1. ThSbS (P4/nmm): r2SCAN density 8.47 g/cm³, energy above competing phases 86 meV/atom, cohesive energy 5.35 eV/atom, states at Fermi level 0.39 per eV per atom
2. rhombohedral Os2K2O3F9 (R3): r²SCAN+rVV10 density 5.02 g/cm³, energy above competing phases -30 meV/atom, cohesive energy 4.37 eV/atom
3. monoclinic MnNaHS (Cc): r²SCAN+rVV10 density 2.76 g/cm³, cohesive energy 3.20 eV/atom
4. tetragonal neptunium ruthenium silicide NpRu2Si2 (I4/mmm): PBE density 9.85 g/cm³, energy above competing phases -58 meV/atom, cohesive energy 6.16 eV/atom, states at Fermi level 0.87 per eV per atom
5. Li2TcCl6 (C2/m): r2SCAN Bader charge of Cl -0.59 e
6. triclinic ZrTeO4F2 (P1): r2SCAN density 4.67 g/cm³, cohesive energy 4.99 eV/atom
7. 2H-MoSe2, Bi_Mo, doped at 1 in 8, biaxially strained by +3% in the (0001) plane: GFN1-xTB (tight binding) computed gap between filled and empty levels 0.000 eV
8. trigonal gallium aluminum phosphide Ga2AlP3 (P3m1): PBEsol lowest optical phonon at the zone centre (negative if imaginary) 70.55 cm⁻¹, mean lattice thermal conductivity at 300 K 49.77 W/(m K), lattice thermal conductivity across the c axis at 300 K 54.61 W/(m K), lattice thermal conductivity along the c axis at 300 K 40.08 W/(m K), mean lattice thermal conductivity at 300 K with a single isotope of each element 51.34 W/(m K)
9. rhombohedral Ti-Be compound TiBe3 (R-3m): r2SCAN bulk modulus 129 GPa
10. trigonal cobalt telluride CoTe2 (P-3m1): r2SCAN magnetic moment 0.0 μB/atom
11. tetragonal Ge3SSe2 (I4/mmm): PBE bulk modulus 59 GPa
12. hexagonal lithium manganese gallium germanide LiMn6Ga2Ge4 (P6/mmm): PBE density 6.77 g/cm³, energy above competing phases 31 meV/atom, cohesive energy 3.60 eV/atom, states at Fermi level 0.48 per eV per atom
13. KScO2 (R-3m), temperature: 300: r2SCAN lattice thermal conductivity in its best direction at 300 K by the Boltzmann equation in r2SCAN 11.31 W/(m K), lattice thermal conductivity in its worst direction at 300 K by the Boltzmann equation in r2SCAN 7.18 W/(m K), ratio of the best direction's lattice thermal conductivity to the worst's at 300 K by the Boltzmann equation in r2SCAN 1.58, mean lattice thermal conductivity with one isotope of each element at 300 K by the Boltzmann equation in r2SCAN 10.01 W/(m K), mean width of the phonons, as a share of their frequency, at 300 K by the Boltzmann equation in r2SCAN 1.9 %, free path beyond which half of the heat is carried at 300 K by the Boltzmann equation in r2SCAN 15.9 nm
14. trigonal Ti-Ta-Nb-Co compound TiTa2NbCo8 (P3m1): SevenNet-l3i5 (machine-learned potential) lowest optical phonon at the zone centre (negative if imaginary) 64.94 cm⁻¹
15. tetragonal calcium yttrium phosphide Ca3Y5P4 (P4/mmm): r2SCAN formation energy -1.2 eV/atom
16. monoclinic aluminum hafnium zirconium carbide Al4HfZrC5 (Cm), Cl_C (site 5 of 5), 1/15 substitution: r2SCAN density of states within about 0.4 eV of the Fermi level 0.101 states/eV per atom
17. trigonal magnesium manganese oxide Mg2MnO3 (P-3m1): PBEsol+DMFT at 600 K magnetic ions' share of the states at the poorer edge of the gap by DMFT, taken as 0 if there is no gap or a wide band sets it 0.0 %
18. TiSb2 (I4/mcm), +1.5% biaxial strain in the (001) plane: vdW-DF2 (remark: doubtful) density of states within about 0.2 eV of the Fermi level 0.399 states/eV per atom
19. monoclinic sodium magnesium tin telluride Na2MgSnTe4 (Pc): HSE06 computed least direct gap 1.54 eV
20. rhombohedral sodium bromide NaBr (R-3m), Na_i×, +1.5% biaxial (111) strain, 32-atom supercell, Br-rich conditions: PBE formation energy 5.2 eV
21. trigonal sodium strontium mercury antimonide Na2SrHgSb2 (P3m1): PBEsol, at 300 K with vibrations volume at 300 K with vibrations by PBEsol 28.00 Å³ per atom
22. monoclinic yttrium chloride YCl3 (C2/m): r²SCAN+D4 density 2.63 g/cm³ [measured: density = 2.67 g/cm³]
23. LiAg7 (Fm-3m): r2SCAN density of states within about 0.2 eV of the Fermi level 0.278 states/eV per atom, shear modulus (Hill average) 33.36 GPa, Young's modulus (Hill average) 89.15 GPa, elastic constant C11 114.7 GPa, elastic constant C12 78.58 GPa, elastic constant C44 50.31 GPa
24. tetragonal Mn4OF6 (P42/nmc): r²SCAN+U density 4.39 g/cm³, energy above competing phases 3 meV/atom
25. orthorhombic ordered Sn0.25Si0.75 (Fmm2), (001) plane strained biaxially by +0.5%: LDA energy relative to the unstrained cell 0.468 meV/atom, mean in-plane stress, positive in tension 0.615 GPa
26. cubic ZrO2: r2SCAN volume 11 Å³/atom [measured: volume = 11.34 Å³/atom (diffraction)]
27. 2H-WSe2: r²SCAN+D4 exfoliation energy 20.5 meV/Å²
28. orthorhombic Li-Rh compound Li7Rh (Fmm2): r2SCAN density 1.95 g/cm³, cohesive energy 2.06 eV/atom, states at Fermi level 0.377 per eV per atom
29. rutile-type SiO2: rigid-ion Morse (force field) volume 8 Å³/atom [measured: volume = 7.75 Å³/atom (diffraction)]
30. cubic Pd-Tl-Pb compound PdTlPb (F-43m): PBEsol computed band gap 0.0 eV
31. orthorhombic AgSCN: r2SCAN electronic permittivity 3.68, lowest optical vibration at Γ 13 cm⁻¹, highest vibration at Γ, with the longitudinal shift 2179 cm⁻¹
32. matlockite-type SrBrF (P4/nmm): PBEsol ΔSCF, scaled to measurement energy of Ce³⁺'s lowest 4f-5d absorption 4.44 eV, energy of Ce³⁺'s 5d-4f emission 3.94 eV